First-principles data

Formula & Space group & System & Theory & Remark & Result & expt. \\
\hline
F$_2$Hf$_2$O$_4$Sr & Pbcn, no. 60 & - & r²SCAN+rVV10 & - & heat of formation -3.92 eV per atom & - \\
Cs$_4$Ag$_3$F$_8$ (cesium silver fluoride) & I4/mmm, no. 139 & - & DFT (PBE) & - & net magnetization 0.00 μB/atom & - \\
CsF$_3$O$_3$Os & R$\bar{3}$m, no. 166 & - & r²SCAN+rVV10 & - & heat of formation -1.86 eV per atom & - \\
Fr3AlCl6 & R-3c, No. 167 & - & r²SCAN+rVV10 & - & crystal density 4.11 g/cm³; signed distance to the hull of all other phases (positive above) 45 meV/atom & - \\
IrPSe & Pca2$_1$, no. 29 & start: HSE06 & GW (G₀W₀@HSE06) & - & theoretical band gap 2.11 eV & - \\
Li2LaAs2 & I4/mmm & - & DFT (PBE) & - & crystal density 5.04 g/cm³; signed distance to the hull of all other phases (positive above) 84 meV/atom; cohesive energy 3.63 eV per atom; DOS at the Fermi level 0.49 per eV per atom & - \\
YZn$_{12}$ intermetallic & I4/mmm, no. 139 & - & DFT (PBE) & - & minimum plasma frequency over all directions 4.98 eV; max. eigenvalue of the ω$_p$ tensor 6.72 eV; rms Fermi velocity 10.01 10⁵ m/s; resistivity–mean free path product 16.3 10⁻¹⁶ Ω m²; best-axis resistivity scaling figure of merit ρ$_0$ × λ 11.7 10⁻¹⁶ Ω m²; worst-axis ρλ product 20.2 10⁻¹⁶ Ω m² & - \\
N$_3$PSi & P2$_1$, no. 4 & - & r²SCAN+rVV10 & - & crystal density 3.02 g/cm³; signed distance to the hull of all other phases (positive above) 7 meV/atom; cohesive energy 5.42 eV per atom & - \\
Ruddlesden–Popper O$_7$Sr$_3$Ti$_2$ & - & uniaxial strain ∥ [110]: -1.6% & rigid-ion Morse (force field) & - & E(ε) − E(0) 2.304 meV/atom; uniaxial normal stress (compression negative) -3.564 GPa & - \\
α-quartz SiO2 & P3121 & +1% biaxial strain in the (0001) plane & DFT (PBEsol) & - & cell length a 5.008 angstrom; c-axis lattice parameter 5.446 angstrom; crystal density 2.530 g/cm³; nearest-neighbor distance averaged over all atoms 1.621 angstrom; min. O–1NN distance 1.621 angstrom; longest O bond length in the first coordination shell 1.624 angstrom & unstrained SiO2 (low quartz (trigonal), P3121): density 2.651 g/cm³; unstrained SiO2 (quartz, P3221): a = 4.91, c = 5.41 Å (powder, natural mineral in iron ore, XRD Rietveld refinement) \\
B2 MgY & Pm$\bar{3}$m, no. 221 & ε = +2.4% along [110], all other strain components zero & DFT (PBEsol) & - & density of states within about 0.2 eV of the Fermi energy 1.253 states/eV per atom; average Fermi velocity 2.914 10⁵ m/s; unscreened plasma energy averaged over polarisation directions 3.803 eV; direction-averaged ρλ 11.39 10⁻¹⁶ Ω m²; E(ε) − E(0) 4.178 meV/atom; uniaxial normal stress (compression negative) 2.024 GPa & - \\
KTaSe$_3$ (potassium tantalum selenide) & Pm$\bar{3}$m, no. 221 & - & DFT (PBE) & - & V/N 26.9 Å³/atom & - \\
RbAsF6 & R-3 & - & DFT (r2SCAN) & without LO-TO splitting & highest phonon wavenumber at q = 0 (without LO–TO splitting) 676 cm^-1 & - \\
NaZnP & Pnma & - & hybrid DFT (HSE06) & - & theoretical smallest valence-to-conduction band separation at the same k-point 1.99 eV & - \\
CrFeBe4 & P-3m1 & - & DFT (r2SCAN) & - & modulus of rigidity 163 GPa; modulus of elasticity 347 GPa & - \\
GaAl3N4 & I-42m & -4.5% biaxial strain in the (100) plane & PBEsol on HSE06 bands + SOC & - & orientation-averaged electron mobility at 300 K 443.6 cm²/(V s); electron mobility (strain-plane average, 300 K) 423.6 cm²/(V s); electron drift mobility at 300 K, perpendicular to the strain plane 483.7 cm²/(V s); hole mobility μ$_h$ at 300 K (averaged over directions) 44.76 cm²/(V s); in-plane averaged hole mobility μ$_h$ (strained plane, T = 300 K) 53.05 cm²/(V s); 300 K hole mobility in the direction normal to the strained plane 28.17 cm²/(V s) & Al0.75Ga0.25N (alloy, P63mc): electron mobility 23.3 cm²/(V s) (film, 8.1e+18 carriers per cm³, n-type, Si-doped) \\
MgAl$_2$Si$_2$ (magnesium aluminum silicide) & P$\bar{3}$m1, no. 164 & - & DFT (r2SCAN) & - & crystal density 2.34 g/cm³; signed distance to the hull of all other phases (positive above) 38 meV/atom; cohesive energy 3.67 eV per atom; DOS at the Fermi level 0.13 per eV per atom & - \\
antiperovskite AsMg$_3$N & - & - & hybrid DFT (HSE06) & - & heat of formation -0.81 eV per atom & - \\
MoTi$_2$N$_3$ (molybdenum titanium nitride) & I4/mmm, no. 139 & using the ZrTi$_2$N$_3$ cell parameters & DFT (r2SCAN) & - & density of states within about 0.2 eV of the Fermi energy 0.551 states/eV per atom; unscreened plasma energy averaged over polarisation directions 6.243 eV; c-axis Drude plasma frequency 4.037 eV; direction-averaged ρλ 6.974 10⁻¹⁶ Ω m²; product of resistivity and electron mean free path in the ab plane 5.544 10⁻¹⁶ Ω m²; c-axis resistivity–mean free path product 14.41 10⁻¹⁶ Ω m² & - \\
Sr$_2$InN (strontium indium nitride) & Cmcm, no. 63 & - & r²SCAN+rVV10 & - & majority-minus-minority spin polarisation of the current 0.0 %; rms Fermi velocity 4.00 10⁵ m/s; minimum plasma frequency over all directions 0.81 eV; resistivity–mean free path product 34.4 10⁻¹⁶ Ω m²; best-axis resistivity scaling figure of merit ρ$_0$ × λ 18.2 10⁻¹⁶ Ω m²; worst-axis ρλ product 206.5 10⁻¹⁶ Ω m² & - \\
O$_6$PSrV & P2$_1$/c, no. 14 & - & DFT (r2SCAN) & - & V/N 12.7 Å³/atom & volume 12.65 Å³/atom (diffraction) \\
BHoNbS & P6$_3$mc, no. 186 & - & DFT (PBE) & - & crystal density 7.49 g/cm³; signed distance to the hull of all other phases (positive above) 473 meV/atom; DOS at the Fermi level 0.52 per eV per atom & - \\
NaN$_3$ (sodium azide) & R$\bar{3}$m, no. 166 & - & PET-OMat-S (machine-learned potential) & - & lowest optical phonon frequency at Γ (imaginary shown as negative) 120.3 cm^-1 & - \\
D022 hafnium trialuminide & - & - & DFT (PBEsol) & - & ab-plane electron-phonon resistivity at 300 K 9.639 μΩ-cm; e-ph resistivity at 300 K (I ∥ c) 10.32 μΩ-cm; EPC constant λ 0.203; mean free path of electrons at 300 K 16.29 nm & - \\